DFT results

r²SCAN+rVV10 shifted to the HSE06 gap run on As2Au3Rb3 in R-3m, rhombohedral finished: refractive index at 589 nm (across c) = 3.71, refractive index at 589 nm (along c) = 3.13
r²SCAN run on CuO8P2Sn in P21/m, monoclinic (remark: without LO-TO splitting) finished: top optical phonon = 1221 cm-1
r²SCAN+U shifted to the HSE06 gap run on MoNbO6Sr2 in P21/c, monoclinic finished: refractive index at 589 nm (along b) = 2.77, refractive index at 589 nm (along a) = 2.78, refractive index at 589 nm (perpendicular to the ab plane) = 2.87
r²SCAN+U run on MnO11Rb2U3 in R-3c, rhombohedral, evaluated at temperature T = 600 K finished: median free path (heat carriers) = 8.3 nm, median speed (heat carriers) = 2.4 km/s, median lifetime (heat carriers) = 3.5 ps
r²SCAN run on Li2PtH2 in Immm finished: mean Bader charge (Li) = 0.87 e, mean Bader charge (Pt) = -0.83 e, mean Bader charge (H) = -0.46 e
r²SCAN+rVV10 run on Br6HgK2Zn2 in P-1, triclinic finished: mean Bader basin volume (K) = 22.8 Å³, mean Bader basin volume (Hg) = 42.9 Å³, mean Bader basin volume (Zn) = 13.4 Å³, mean Bader basin volume (Br) = 38.9 Å³
r²SCAN shifted to the HSE06 gap run on HO6OsSr2 in P1, triclinic finished: refractive index at 589 nm (at 50° from c) = 2.21, refractive index at 589 nm (at 8° from b) = 2.30, refractive index at 589 nm (at 37° from a) = 2.35
HSE06 run on BeHgS2 in Cm finished: calculated band gap = 2.1 eV
r²SCAN run on CaGdCuSe2S in Cmcm finished: energy above hull = 8 meV/atom, cohesive energy = 4.77 eV/atom, density = 5.57 g/cm³
HSE06 + SOC run on ordered GeTe0.5Se0.5 in Pm, monoclinic finished: hole mass in the heaviest direction = 0.15 m_e, hole density of states mass = 0.097 m_e, effective density of valence states at 300 K = 7.6e+17 per cm³
r²SCAN run on Fe4IrNi15 in P4/mmm, tetragonal, 193Ir Mössbauer effect finished: isomer shift against Ir metal (Ir) = 0.77 mm/s
r²SCAN+rVV10 shifted to the HSE06 gap run on I10PtY6 in P-1, triclinic finished: refractive index at 589 nm (at 14° from c) = 2.09, refractive index at 589 nm (at 20° from a) = 2.22, refractive index at 589 nm (nearly perpendicular to the ac plane) = 2.30
r²SCAN run on Na6CdSi2 in C2/m finished: energy above hull = 30 meV/atom, cohesive energy = 1.90 eV/atom, density = 2.21 g/cm³
r²SCAN + SOC run on rock salt stannous telluride in Fm-3m, cubic, holes in the valence band (remark: The undoped crystal's own electrons and holes change the coefficient by 10 μV/K or more up to 10¹⁸ per cm³ at 300 K, up to 10¹⁹ at 600 K and up to 10²⁰ at 900 K, and the second set's often at heavier doping and lower temperature too. Those values hang on the gap, and on giving electrons and holes the same relaxation time. r2SCAN usually makes a gap too narrow. HSE06 gives these bands a gap of 0.06 eV) finished: highest power factor over relaxation time (with a coefficient of at least 100 microvolt per K, 300 K) = 6.5 ×10¹⁰ W/(m K² s)
HSE06 + SOC run on C5Ca4Ni3 in C2/m, monoclinic, holes in the valence band finished: Seebeck coefficient at 900 K (doping 1e+18 per cm³) = -16 μV/K, Seebeck coefficient at 900 K (doping 1e+19 per cm³) = -16 μV/K, Seebeck coefficient at 900 K (doping 1e+20 per cm³) = -15 μV/K, Seebeck coefficient at 900 K (doping 1e+21 per cm³) = -7 μV/K
r²SCAN run on Nb7Ge in Pm-3 finished: Poisson's ratio (Hill average) = 0.324, longitudinal speed of sound in a polycrystal = 5.676 km/s, transverse speed of sound in a polycrystal = 2.899 km/s, elastic Debye temperature = 370.8 K
r²SCAN run on D022 Ga3Hf in I4/mmm, tetragonal finished: electron phonon coupling lambda = 0.29, three lowest branches share of lambda = 34 %, superconducting temperature = 0.00 K, superconducting temperature anisotropic = 0.00 K, Sommerfeld coefficient with phonon enhancement = 2.9 mJ/(K² mol of formula units), states of both spins at Fermi level = 0.24 per eV per atom
r²SCAN run on Ba2RhGa2 in C2/m finished: mean Bader charge (Ba) = 1.10 e, mean Bader charge (Rh) = -1.19 e, mean Bader charge (Ga) = -0.50 e
HISS+SOC run on C10H8I2N2Ni in C2/c, on the lattice of C10H8I2N2Pt finished: calculated band gap = 2.4 eV
r²SCAN run on Ca3TeO6 (tricalcium tellurate) in R-3, rhombohedral, evaluated at temperature T = 300 K finished: median free path (heat carriers) = 26 nm, median speed (heat carriers) = 3.6 km/s, median lifetime (heat carriers) = 7.0 ps
a Pourbaix diagram (r²SCAN, with tabulated energies of ions and oxides) run on V2Mn3Al in P-3m1, pH: 7 finished: driving force to decompose in water at pH 7 and 1.23 V = 6.03 eV per atom, share of its atoms other than O and H that dissolve or leave as gas at pH 7 and 1.23 V = 25 %, volume of the solids with oxygen that it turns into at pH 7 and 1.23 V, over its own = 1.9
PET-OMat-S (machine-learned potential) run on InYZn4 in Cmmm, orthorhombic (remark: without LO-TO splitting) finished: top optical phonon = 230 cm-1
r²SCAN+rVV10 run on CaCoF4 in I41/a, (001) surface, 10.9 Å film finished: surface ionization energy = 5.8 eV
CAM-B3LYP run on NaCl-type neodymium(III) nitride, using the r²SCAN-relaxed structure (remark: 4f levels left out) finished: calculated least direct gap = 3.39 eV